Ra3(O2)F4 (C2/m) (start: r²SCAN) was studied in GW (G0W0@r²SCAN), where its calculated electronic band gap equals 5.66 eV.
Within r²SCAN+rVV10, Cl1 Nb1 O4 (P2₁, no. 4) (remark: without LO-TO splitting) is found to have a top zone-centre optical mode of 929 cm⁻¹.
Within HSE06 hybrid DFT, rock-salt CrN (Fm3̄m, no. 225) is found to have a calculated electronic band gap of 1.47 eV.
Tl2ZnI4 (P21) was studied in r²SCAN+rVV10, where its atomic volume equals 38.7 Å³ per atom. As measured, it has a volume of 38.66 Å³/atom (diffraction).
Within r²SCAN+rVV10, Br3 Rb1 Tl1 (C2, no. 5) is found to have an atomic volume of 32.8 Å³ per atom.
Cd1 O3 Si1 (R32, no. 155) was studied in DFT (PBEsol) (remark: doubtful), where its harmonic average of the effective mass of holes over crystal directions equals 1.266 m₀.
Ge1 Pt1 Th1 (F4̄3m, no. 216) was studied in r2SCAN meta-GGA, where its atomic volume equals 23.4 Å³ per atom.
Al1 Ga1 In1 N3 (P3m1, no. 156) (-1.6% isotropic strain within the (0001) plane) was studied in LAK, where its calculated Eg^dir equals 1.390 eV.
Within r²SCAN's bands with HSE06's correction to the gap (with spin-orbit coupling), BaSiH6 (R-3m) (temperature: 600, doping: 21) is found to have a calculated CBM − VBM energy difference with spin-orbit interaction (negative for overlap) of 3.05 eV.
Within MS2, ordered Ge₀.₂₅Si₀.₇₅ (P4̄m2, no. 115) is found to have an atomic volume of 20.7 Å³ per atom.
the Ba–O pair in Al₉Ga₂₇N₃₆ was studied in HSE06 with charge correction, and PBE+U band edges corrected to HSE06, where its trap energy measured from the top of the valence band equals 1.042 eV and its luminescence photon energy equals 2.27 eV.
A sheet of ZrSSe (P3m1) (1 layer) was studied in DFT-LDA, where its cleaving energy equals 0.22 J/m².
TaNbC2 (P4/mmm) was studied in DFT-LDA, where its electronic density of states near the Fermi level (within about 0.2 eV) equals 0.323 states/eV per atom and its average band velocity magnitude at EF equals 8.729 10⁵ m/s.
Eu2Si (Pnma) was studied in DFT (PBE), where its ΔHf equals -0.49 eV atom⁻¹.
Within PET-OMAD-S (machine-learned potential), Cu1 I1 Lu1 N1 (P3m1, no. 156) is found to have an atomic volume of 19.3 Å³ per atom.
Within MACE-MPA-0+D3(BJ) (machine-learned potential), a two-dimensional crystal of Ga1 In1 S1 Se1 (2L, parallel, top-layer Se over bottom-layer S) is found to have a binding energy per unit area between the two layers of 0.196 J/m².
Within DFT (PBEsol), Li2PtAl (F-43m) is found to have an atomic volume of 13.5 Å³ per atom. As measured, Li2PtAl (F-43m) has a volume of 13.47 Å³/atom (diffraction).
Cs6 Te2 Tl1 (R3̄m, no. 166) was studied in DFT (PBE), where its volumetric mass density equals 3.74 g/cm^3, its energy relative to competing phases equals 36 meV per atom, its cohesive energy (E_coh) equals 1.92 eV atom⁻¹ and its N(EF) equals 0.30 per eV per atom.
Within DFT-LDA, K1 P2 Rh2 (I4/mmm, no. 139) is found to have an atomic volume of 18.7 Å³ per atom. Experimentally, it has a volume of 19.59 Å³/atom (diffraction).
Within DFT (PBEsol), the (001) surface of NiFe (Pmma) (12.9 Å film) is found to have a net magnetic moment μ of 1.62 μ_B/atom.
rhombohedral BaTiO₃ (+2.4% biaxial strain in (0001), no Poisson relaxation) was studied in DFT (PBE), where its lowest Γ-point phonon frequency excluding acoustic modes (imaginary reported as negative) equals 125.6 cm⁻¹.
Within PBEsol on HSE06 bands + SOC, BN (F-43m) (-3% biaxial strain in the (001) plane) is found to have a 300 K electron mobility averaged over x, y and z of 1683 cm² V⁻¹ s⁻¹, an average in-plane electron mobility at 300 K (strain plane) of 1419 cm² V⁻¹ s⁻¹, a μe,⊥(300 K) along the strain-plane normal of 2211 cm² V⁻¹ s⁻¹, a one-third of the trace of the hole mobility tensor at 300 K of 720.8 cm² V⁻¹ s⁻¹, an average hole drift mobility in the plane of strain at 300 K of 661.2 cm² V⁻¹ s⁻¹ and an out-of-plane hole mobility at 300 K (normal to the strain plane) of 840.1 cm² V⁻¹ s⁻¹. Measurements on BN (cubic, F-43m) find a hole mobility of 500 cm²/(V s) (5e+18 carriers per cm³, Hall mobility, p-type). Measurements on unstrained BN (cubic, F-43m) find an electron mobility of 200 cm²/(V s) (300 K).
A two-dimensional crystal of Mo1 Se2 (2L, θ = 180°, Se-over-hollow registry) was studied in HSE06@PBE, where its E_vac − E_CBM equals 3.55 eV.
F8 Hf7 O10 (P2₁/m, no. 11) was studied in a learned potential, on a structure that the potential relaxed and DFT didn't, where its mean atomic volume of the structure optimised with a machine-learned potential and not with DFT equals 13.24 Å³ per atom, its energy of formation ΔEf from a machine-learned interatomic potential at the geometry optimized with that potential rather than DFT equals -3.898 eV atom⁻¹ and its energy relative to competing phases from a machine-learning potential, on a geometry optimized with the potential but not with DFT equals 66 meV per atom.